Computed values

C15 Laves phase CeMg2 (space group Fd-3m) | DFT-r2SCAN | cohesive energy 2.53 eV/atom | states at Fermi level 0.94 per eV per atom | unenhanced Sommerfeld coefficient 6.66 mJ/(mol K²) | density 3.78 g/cm³ [measured: Sommerfeld coefficient 30 mJ/(mol K²) (MgCu2 type, high-temperature value, from above the magnetic transition), density 3.907 g/cm³]
K3Bi2InS6 (space group P-3m1, #164) | r²SCAN+rVV10, harmonic, at constant volume | harmonic heat capacity at 298 K by r2SCAN 283 J/(mol K)
ordered Mg0.75Zn0.25O (space group P-43m, #215) | DFT-r2SCAN | vibrational entropy (50 K) 1.4 J/(mol K) | vibrational entropy (100 K) 6.4 J/(mol K) | vibrational entropy (200 K) 19.8 J/(mol K) | vibrational entropy (298 K) 32.8 J/(mol K) | vibrational entropy (600 K) 62.2 J/(mol K) | vibrational entropy (1000 K) 86.4 J/(mol K)
CaCSbF (space group Pm, #6) | PET-MAD, harmonic, on a structure that the potential relaxed and DFT didn't | ratio of the lowest phonon gap's upper edge to its lower (1 if there is no gap) by a learned potential 1 | zero-point energy by a learned potential 65.2 meV per atom | vibrational entropy at 298 K by a learned potential 110.0 J/(mol K)
HfTi12Sn3 (space group Pmmm) | DFT-r2SCAN | energy above hull 49 meV/atom | cohesive energy 4.73 eV/atom | states at Fermi level 0.74 per eV per atom | unenhanced Sommerfeld coefficient 28.0 mJ/(mol K²) | density 6.29 g/cm³ | formation energy with spin-orbit coupling -0.214 eV/atom
Sr2Pd3PtAl4 (space group P-4m2) | DFT-r2SCAN | energy above hull 37 meV/atom | cohesive energy 4.43 eV/atom | states at Fermi level 0.49 per eV per atom | unenhanced Sommerfeld coefficient 11.7 mJ/(mol K²) | density 6.62 g/cm³ | formation energy with spin-orbit coupling -0.824 eV/atom
Ru2O5 (space group C2/c, #15) | r²SCAN, harmonic, at constant volume | harmonic heat capacity at 298 K by r2SCAN 126.7 J/(mol K)
3R-NbSe2 | PBEsol+DMFT | electronic heat capacity coefficient γ 7.887 mJ/(mol K²) [measured: NbSe2 (P63/mmc): Sommerfeld coefficient 19.08 mJ/(mol K²) (from 0.6 to 10 K, by relaxation calorimetry, on a single crystal)]
Zr3Fe2Ni (space group I4/mmm, #139) | PBEsol+DMFT | electronic heat capacity coefficient γ 13.584 mJ/(mol K²)
FeCo6Zn (space group P-6m2, #187) | DFT-r2SCAN | energy above hull 138 meV/atom | cohesive energy 4.24 eV/atom | states at Fermi level 0.87 per eV per atom | unenhanced Sommerfeld coefficient 16.32 mJ/(mol K²) | density 8.86 g/cm³
Cs2NaPa3S8 (space group R3m, #160) | r²SCAN+rVV10 | energy above hull 75 meV/atom | cohesive energy 5.18 eV/atom | states at Fermi level 0.22 per eV per atom | unenhanced Sommerfeld coefficient 7.4 mJ/(mol K²) | density 4.25 g/cm³ | formation energy with spin-orbit coupling -1.772 eV/atom
ZrMoC2 (space group R-3m, #166) | DFT-r2SCAN | energy above hull 103 meV/atom | cohesive energy 7.12 eV/atom | states at Fermi level 0.31 per eV per atom | unenhanced Sommerfeld coefficient 2.92 mJ/(mol K²) | density 7.62 g/cm³
Pt2Si (space group I4/mmm, #139) | r²SCAN, quasi-harmonic to first order, at constant pressure, with the electrons' part, if any | heat capacity at constant pressure at 300 K by r2SCAN 70.5 J/(mol K)
CrMnIrGe (space group F-43m, #216) | DFT-r2SCAN | energy above hull 40 meV/atom | cohesive energy 4.71 eV/atom | states at Fermi level 0.53 per eV per atom | unenhanced Sommerfeld coefficient 5.00 mJ/(mol K²) | density 11.28 g/cm³ | formation energy with spin-orbit coupling -0.270 eV/atom
Cs3KZn2F9 (space group P-3m1, #164) | DFT-r2SCAN | energy above hull 19 meV/atom | cohesive energy 3.60 eV/atom | states at Fermi level 0.29 per eV per atom | unenhanced Sommerfeld coefficient 10.3 mJ/(mol K²) | density 4.83 g/cm³
ErFe2Si2(100) (space group I4/mmm, #139), 7.8 Å thick | PBEsol+DMFT | electronic heat capacity coefficient γ 49.980 mJ/(mol K²)